Calculated properties

hexagonal BaGeTeO6 (P-6c2, #188), O-site F (FO)
functional: r2SCAN with HSE06 band edges
ZPL energy for hole capture by the 0 charge state: 3.69 eV
relaxation energy for hole capture in charge state 0: 1.64 eV
mean phonon energy E_ph for capture of a hole by the 0 charge state: 55 meV
HR factor S, lower limit (h⁺ capture, charge state 0): 29.6
classical barrier for nonradiative hole capture in charge state 0: 0.64 eV
peak emission energy E_em for hole capture at charge 0 (if radiative): 2.05 eV

triclinic Yb2Zn(SO4)2(TeO3)2 (P-1, #2)
functional: DFT (r2SCAN)
E_VBM − E_VBM(opposite spin): 0.04 eV
energy separation between the spin-up and spin-down conduction band minima: 3.78 eV

C (Fd-3m), Be on C's site next to a vacancy of C
functional: DFT (r2SCAN)
(+1/0) charge transition level above the VBM: -0.27 eV
(0/-1) charge transition level above the VBM: 1.60 eV
(-1/-2) charge transition level above the VBM: 2.32 eV

monoclinic Sr5Rh2 intermetallic (C2/c, #15)
functional: DFT (r2SCAN)
number of 4d electrons per rhodium atom in filled states: 9.1
Rh 4d-band center vs. E_F (occupied states): -1.40 eV

rhombohedral TlVF6 (thallium vanadium fluoride) (R-3m, #166)
functional: mBJ
remark: doubtful
CBM effective mass: 8.75 m₀

tetragonal Ti2Bi intermetallic (I4/mmm, #139)
functional: DFT (r2SCAN)
root-mean-square displacement of titanium along the c axis at 298 K: 0.084 Å
Ti RMS displacement ⊥ c at 298 K: 0.090 Å
root-mean-square displacement of bismuth along the c axis at 298 K: 0.075 Å
Bi RMS displacement ⊥ c at 298 K: 0.085 Å

orthorhombic MgLuAlO4 (magnesium lutetium aluminum oxide) (Imma, #74), under uniaxial strain of +1% in the [010] direction
functional: DFT (r2SCAN)
lowest Γ-point phonon frequency excluding acoustic modes (imaginary reported as negative): 73.80 1/cm
ε_∞ (isotropic average): 3.343
n_∞ (orientational average): 1.828

linzhiite (iron disilicide)
functional: DFT (LDA)
volume: 12 Å³ per atom
experiment: volume = 12.47 Å³/atom (diffraction)

monoclinic GdCl4 (gadolinium chloride) (C2/m, #12)
functional: r2SCAN+rVV10
electric field gradient V_zz at Gd: -6.03 ×10²¹ V/m²
asymmetry parameter of the electric field gradient at Gd: 0.84
abs(C_Q) for Gd: 185 MHz
highest Gd NQR frequency: 103 MHz

monoclinic Li6Hg3Tl intermetallic (P21/m, #11)
functional: DFT (r2SCAN)
crystal density: 7.83 g/cm³
E_hull (compound itself excluded from the hull): 4 meV/atom
atomisation energy per atom: 1.62 eV atom⁻¹
DOS(E_F): 0.28 per eV per atom

rhombohedral Sc4NiIr2 intermetallic (R-3m, #166)
functional: DFT (r2SCAN)
σ_abs/V for a small spherical nanoparticle in water at λ = 400–700 nm: 18 μm²/μm³
σ_abs/V for a small spherical nanoparticle in water at λ = 700–1350 nm: 5.4 μm²/μm³

tetragonal Mg2SiSe4 (I-42m, #121)
functional: r2SCAN+rVV10
electric field gradient V_zz at Mg: 0.58 ×10²¹ V/m²
asymmetry parameter of the electric field gradient at Mg: 0.00
abs(C_Q) for Mg: 2.81 MHz
highest Mg NQR frequency: 0.844 MHz
electric field gradient V_zz at Si: 0.84 ×10²¹ V/m²
asymmetry parameter of the electric field gradient at Si: 0.00

rhombohedral Pb2SeTe (R-3m, #166), +3% (0001) biaxial strain, out-of-plane dimension fixed
functional: DFT (r2SCAN)
lowest Γ-point phonon frequency excluding acoustic modes (imaginary reported as negative): -50.85 1/cm

Sc6GeTe5 (C2/m)
functional: DFT (r2SCAN)
remark: metallic, and in good metals electrons carry most of the heat
K/G: 1.72
longitudinal speed of sound: 4.60 km s⁻¹
sound velocity v_T (shear mode): 2.63 km s⁻¹
average sound velocity: 2.92 km s⁻¹
Debye temperature θ_D: 298 K
minimum lattice thermal conductivity: 0.64 W/m·K

MgFeAlO4 (Imma)
functional: r2SCAN+U
total magnetic moment per atom: 0.0 μB per atom
experiment: MgFeAlO4 (spinel, Fd-3m): saturation moment per atom = 0.043 μB

monoclinic AgCu2F6 (silver copper fluoride) (C2/m, #12)
functional: DFT (r2SCAN)
total magnetic moment per atom: 0.3 μB per atom